Computed values

γ′-Co4N | r²SCAN | volume V at room temperature 10.29 A^3/atom | density ρ at room temperature 8.06 g/cc | bulk modulus K0 in the static approximation 228 GPa | inverse compressibility at 0 K 222 GPa | molar electronic heat capacity Ce 3.5 J/(mol K)
Ag2Al2Se3S (space group C2, no. 5) | r²SCAN | volume V at room temperature 23.86 A^3/atom | density ρ at room temperature 4.69 g/cc | bulk modulus K0 in the static approximation 56 GPa | inverse compressibility at 0 K 56 GPa | inverse compressibility at room temperature 56 GPa | Cp(300 K) 183.2 J/(mol K)
ZrMoP (space group P-62m, no. 189) | r²SCAN | volume V at room temperature 16.08 A^3/atom | density ρ at room temperature 7.51 g/cc | bulk modulus K0 in the static approximation 205 GPa | inverse compressibility at 0 K 202 GPa | inverse compressibility at room temperature 200 GPa | Cp(300 K) 68.1 J/(mol K)
Ti2Bi (space group I4/mmm, no. 139) | r²SCAN | volume V at room temperature 21.72 A^3/atom | density ρ at room temperature 7.76 g/cc | bulk modulus K0 in the static approximation 73 GPa | inverse compressibility at 0 K 72 GPa | inverse compressibility at room temperature 70 GPa | Cp(300 K) 72.9 J/(mol K)
La2Pd2O5 (space group P42/m) | r²SCAN | volume V at room temperature 14.23 A^3/atom | density ρ at room temperature 7.40 g/cc | bulk modulus K0 in the static approximation 143 GPa | inverse compressibility at 0 K 139 GPa | inverse compressibility at room temperature 136 GPa | Cp(300 K) 186.3 J/(mol K); vs measured: volume 14.05 Å³/atom (diffraction), density 7.555 g/cm³ (powder, X-ray)
orthorhombic SrZrO3 (space group Pnma, no. 62) | r²SCAN | volume V at room temperature 14.03 A^3/atom | density ρ at room temperature 5.37 g/cc | bulk modulus K0 in the static approximation 160 GPa | inverse compressibility at 0 K 156 GPa | inverse compressibility at room temperature 154 GPa | Cp(300 K) 104.0 J/(mol K); vs measured: volume 13.79 Å³/atom (diffraction), density 5.48 g/cm³, bulk modulus 157 GPa (powder, quoted from McKnight et al. and Knight and Bull), heat capacity 103.4 J/(mol K) (powder, 298.15 K, drop calorimetry)
Ca2Bi (space group I4/mmm, no. 139) | r²SCAN+rVV10 | volume V at room temperature 33.13 A^3/atom | density ρ at room temperature 4.83 g/cc | bulk modulus K0 in the static approximation 35 GPa | inverse compressibility at 0 K 34 GPa | inverse compressibility at room temperature 33 GPa | Cp(300 K) 74.4 J/(mol K); vs measured: volume 30.71 Å³/atom (diffraction)
ZnS (space group P3m1) | r²SCAN | volume V at room temperature 19.75 A^3/atom | density ρ at room temperature 4.10 g/cc | bulk modulus K0 in the static approximation 78 GPa | inverse compressibility at 0 K 77 GPa | inverse compressibility at room temperature 76 GPa | Cp(300 K) 45.4 J/(mol K); vs measured: ZnS (8-layer polytype, P63mc): volume 19.71 Å³/atom (diffraction); ZnS (phase not stated): heat capacity 45.2 J/(mol K) (298 K); ZnS (sphalerite, F-43m): bulk modulus 77.1 GPa (298 K, adiabatic, from single-crystal constants); ZnS (wurtzite, P63mc): density 4.087 g/cm³ (298 K, artificial, 0.15% Fe total impurity)
Mg2SnSiN4 (space group I-42m, no. 121) | r²SCAN | volume V at room temperature 12.18 A^3/atom | density ρ at room temperature 4.29 g/cc | bulk modulus K0 in the static approximation 164 GPa | inverse compressibility at 0 K 160 GPa | inverse compressibility at room temperature 159 GPa | Cp(300 K) 134.4 J/(mol K)
ordered WSe1.5S0.5 (space group P-6m2, no. 187) | r²SCAN+rVV10 | volume V at room temperature 20.15 A^3/atom | density ρ at room temperature 8.75 g/cc | bulk modulus K0 in the static approximation 40 GPa | inverse compressibility at 0 K 39 GPa | inverse compressibility at room temperature 37 GPa | Cp(300 K) 68.1 J/(mol K)
beta-Cu2V2O7 | r²SCAN | volume V at room temperature 13.36 A^3/atom | density ρ at room temperature 3.85 g/cc | bulk modulus K0 in the static approximation 70 GPa | inverse compressibility at 0 K 68 GPa | inverse compressibility at room temperature 67 GPa | Cp(300 K) 204 J/(mol K); vs measured: volume 13.30 Å³/atom (diffraction), density 3.86 g/cm³ (β (ziesite), measured specific gravity, synthetic), bulk modulus 53.9 GPa (single crystal, single-crystal X-ray diffraction in helium)
α-SnO | r²SCAN+rVV10 | volume V at room temperature 17.48 A^3/atom | density ρ at room temperature 6.40 g/cc | bulk modulus K0 in the static approximation 33 GPa | inverse compressibility at 0 K 32 GPa | inverse compressibility at room temperature 29 GPa | Cp(300 K) 43.6 J/(mol K); vs measured: volume 17.48 Å³/atom (diffraction), density 6.45 g/cm³ (tP4), bulk modulus 35 GPa (powder, energy-dispersive X-ray diffraction under pressure), heat capacity 44.31 J/(mol K) (298 K)
Ti7VN8 (space group Fm-3m) | r²SCAN | volume V at room temperature 9.54 A^3/atom | density ρ at room temperature 5.42 g/cc | bulk modulus K0 in the static approximation 288 GPa | inverse compressibility at 0 K 281 GPa | inverse compressibility at room temperature 277 GPa | Cp(300 K) 304 J/(mol K)
LaGe (space group Cmcm, no. 63) | r²SCAN | volume V at room temperature 27.29 A^3/atom | density ρ at room temperature 6.44 g/cc | bulk modulus K0 in the static approximation 64 GPa | inverse compressibility at 0 K 63 GPa | inverse compressibility at room temperature 59 GPa | Cp(300 K) 50.4 J/(mol K); vs measured: volume 26.46 Å³/atom (diffraction)
Ba2Nb5O9 (space group P4/mmm, no. 123) | r²SCAN | volume V at room temperature 13.50 A^3/atom | density ρ at room temperature 6.79 g/cc | bulk modulus K0 in the static approximation 192 GPa | inverse compressibility at 0 K 187 GPa | inverse compressibility at room temperature 184 GPa | Cp(300 K) 328 J/(mol K); vs measured: volume 13.29 Å³/atom (diffraction)
ordered GaAs0.25P0.75 (space group P-43m, no. 215) | r²SCAN | volume V at room temperature 21.00 A^3/atom | density ρ at room temperature 4.42 g/cc | bulk modulus K0 in the static approximation 84 GPa | inverse compressibility at 0 K 82 GPa | inverse compressibility at room temperature 82 GPa | Cp(300 K) 44.4 J/(mol K)
ordered Sc0.125Ga0.875N (space group Cm, no. 8) | r²SCAN | volume V at room temperature 11.84 A^3/atom | density ρ at room temperature 5.65 g/cc | bulk modulus K0 in the static approximation 187 GPa | inverse compressibility at 0 K 182 GPa | inverse compressibility at room temperature 182 GPa | Cp(300 K) 35.8 J/(mol K)
TiCrP (space group P-62m, no. 189) | r²SCAN | volume V at room temperature 12.83 A^3/atom | density ρ at room temperature 5.65 g/cc | bulk modulus K0 in the static approximation 199 GPa | inverse compressibility at 0 K 192 GPa | inverse compressibility at room temperature 187 GPa | Cp(300 K) 66.0 J/(mol K); vs measured: volume 12.96 Å³/atom (diffraction)
Y2CdGe2 (space group P4/mbm) | r²SCAN | volume V at room temperature 22.65 A^3/atom | density ρ at room temperature 6.39 g/cc | bulk modulus K0 in the static approximation 80 GPa | inverse compressibility at 0 K 79 GPa | inverse compressibility at room temperature 76 GPa | Cp(300 K) 123.5 J/(mol K)
wurtzite MgTe (space group P63mc) | r²SCAN+rVV10 | volume V at room temperature 33.62 A^3/atom | density ρ at room temperature 3.75 g/cc | bulk modulus K0 in the static approximation 39 GPa | inverse compressibility at 0 K 38 GPa | inverse compressibility at room temperature 38 GPa | Cp(300 K) 47.0 J/(mol K); vs measured: volume 33.00 Å³/atom (diffraction), density 3.85 g/cm³ (wurtzite)
Ba4Mn3O10 (space group Cmce) | r²SCAN+U | volume V at room temperature 14.24 A^3/atom | density ρ at room temperature 5.99 g/cc | bulk modulus K0 in the static approximation 110 GPa | inverse compressibility at 0 K 107 GPa | inverse compressibility at room temperature 104 GPa | Cp(300 K) 345 J/(mol K)
tetragonal Mn3Ge | r²SCAN | volume V at room temperature 13.12 A^3/atom | density ρ at room temperature 7.52 g/cc | bulk modulus K0 in the static approximation 105 GPa | Cp(300 K) 98.0 J/(mol K) | specific heat capacity at room temperature 0.412 kJ/(kg K) | molar electronic heat capacity Ce 1.6 J/(mol K); vs measured: Mn3Ge (hexagonal kagome, antiferromagnetic, P63/mmc): bulk modulus 65.9 GPa (single crystal, 300 K, resonant ultrasound spectroscopy)
MAB phase Mn2AlB2 | r²SCAN | volume V at room temperature 9.76 A^3/atom | density ρ at room temperature 5.39 g/cc | bulk modulus K0 in the static approximation 129 GPa | inverse compressibility at 0 K 124 GPa | inverse compressibility at room temperature 122 GPa | Cp(300 K) 95.5 J/(mol K); vs measured: volume 9.35 Å³/atom (diffraction)
ordered Mg0.5Cd0.5Te (space group R3m, no. 160) | r²SCAN+rVV10 | volume V at room temperature 34.17 A^3/atom | density ρ at room temperature 4.76 g/cc | bulk modulus K0 in the static approximation 40 GPa | inverse compressibility at 0 K 40 GPa | inverse compressibility at room temperature 40 GPa | Cp(300 K) 47.8 J/(mol K)
ordered Mg0.5Zn0.5Se (space group P-4m2, no. 115) | r²SCAN+rVV10 | volume V at room temperature 24.38 A^3/atom | density ρ at room temperature 4.22 g/cc | bulk modulus K0 in the static approximation 58 GPa | inverse compressibility at 0 K 58 GPa | inverse compressibility at room temperature 57 GPa | Cp(300 K) 46.6 J/(mol K)
gamma-Ni2SiO4 | r²SCAN+U | volume V at room temperature 9.44 A^3/atom | density ρ at room temperature 5.26 g/cc | bulk modulus K0 in the static approximation 225 GPa | inverse compressibility at 0 K 218 GPa | inverse compressibility at room temperature 216 GPa | Cp(300 K) 122.5 J/(mol K); vs measured: volume 9.30 Å³/atom (296 K, diffraction), density 5.35 g/cm³ (spinel), bulk modulus 214 GPa (spinel, powder, static compression XRD), heat capacity 120.8 J/(mol K) (298.15 K, evaluated compilation)
α-Ge | r²SCAN | volume V at room temperature 22.98 A^3/atom | density ρ at room temperature 5.25 g/cc | bulk modulus K0 in the static approximation 71 GPa | inverse compressibility at 0 K 70 GPa | inverse compressibility at room temperature 69 GPa | Cp(300 K) 23.1 J/(mol K); vs measured: volume 22.64 Å³/atom (298 K, diffraction), density 5.323 g/cm³ (diamond cubic, 293 K), bulk modulus 77.2 GPa (isothermal), heat capacity 23.347 J/(mol K) (diamond structure, 298.15 K)
beta-HfMo2O8 | r²SCAN | volume V at room temperature 13.03 A^3/atom | density ρ at room temperature 5.77 g/cc | bulk modulus K0 in the static approximation 99 GPa | inverse compressibility at 0 K 96 GPa | inverse compressibility at room temperature 95 GPa | Cp(300 K) 200 J/(mol K)
δ-SrSiO3 | r²SCAN | volume V at room temperature 14.33 A^3/atom | density ρ at room temperature 3.79 g/cc | bulk modulus K0 in the static approximation 71 GPa | inverse compressibility at 0 K 70 GPa | inverse compressibility at room temperature 68 GPa | Cp(300 K) 87.5 J/(mol K); vs measured: SrSiO3 (C2/c): volume 14.92 Å³/atom (293 K, diffraction), heat capacity 88.5 J/(mol K) (298.15 K, evaluated compilation); SrSiO3 (Pm-3m): bulk modulus 211 GPa (diamond-anvil cell P-V data); SrSiO3 (monoclinic, C2/c): density 3.65 g/cm³
BeGeSb2 (space group I-42d, no. 122) | r²SCAN+rVV10 | volume V at room temperature 25.30 A^3/atom | density ρ at room temperature 5.33 g/cc | bulk modulus K0 in the static approximation 60 GPa | inverse compressibility at 0 K 59 GPa | inverse compressibility at room temperature 58 GPa | Cp(300 K) 88.4 J/(mol K)
CaIr2Ge2 (space group I4/mmm, no. 139) | r²SCAN | volume V at room temperature 18.09 A^3/atom | density ρ at room temperature 10.46 g/cc | bulk modulus K0 in the static approximation 129 GPa | inverse compressibility at 0 K 127 GPa | inverse compressibility at room temperature 122 GPa | Cp(300 K) 120.0 J/(mol K)
monoclinic LuNiO3 | r²SCAN+U | volume V at room temperature 10.41 A^3/atom | density ρ at room temperature 8.99 g/cc | bulk modulus K0 in the static approximation 201 GPa | inverse compressibility at 0 K 194 GPa | inverse compressibility at room temperature 191 GPa | Cp(300 K) 98.5 J/(mol K); vs measured: volume 10.31 Å³/atom (diffraction)